DFT results

We ran DFT (r2SCAN) on non-crystalline silicon yttrium strontium oxide (Y/(Si+Y+Sr) = 0.25, Sr/(Si+Y+Sr) = 0.05) (remark: a learned potential made the glass) and found that its formation energy is -3.156 eV/atom.

We ran DFT (r2SCAN) on Hf2RuSi2 in Immm and found that its width of hyperbolic range is 0.00 eV and its mean interband ε2 from 800 to 2500 nm is 39.

When hcp dysprosium in P6_3/mmc (nonmagnetic calculation) is calculated with DFT (r2SCAN), the volume is 32.0 Å³/atom. As measured, Dy (P63/mmc) has a volume of 31.52 Å³/atom (diffraction).

When CaLaGa2 in Fm-3m is calculated with DFT (r2SCAN), the plasma frequency is 4.96 eV, the rms Fermi velocity is 6.33 ×10⁵ m/s and the resistivity times mean free path is 13.5 ×10⁻¹⁶ Ω m².

We ran DFT (r2SCAN) on Hf4Ni2Al5 in P2/m and found that its mean Bader basin volume (Hf) is 15.4 Å³, its mean Bader basin volume (Ni) is 17.9 Å³ and its mean Bader basin volume (Al) is 18.5 Å³.

We ran DFT (r2SCAN) on Co3IrSb12 in R-3 and found that its energy above hull is 6 meV/atom, its cohesive energy is 3.44 eV/atom, its density is 7.99 g/cm³ and its formation energy with spin-orbit coupling is -0.196 eV/atom.

When a 4H-SiC channel with an amorphous B0.8Sr0.2O1.4 dielectric is calculated with dielectric-dependent PBE0 (remark: a learned potential made the glass), the computed insulator gap is 8.38 eV.

We ran DFT (r2SCAN) on Er3Cu4Ge4 in Immm and found that its nearest neighbours (Cu–Ge) is 2.45 Å and its nearest neighbours (Er–Ge) is 2.90 Å.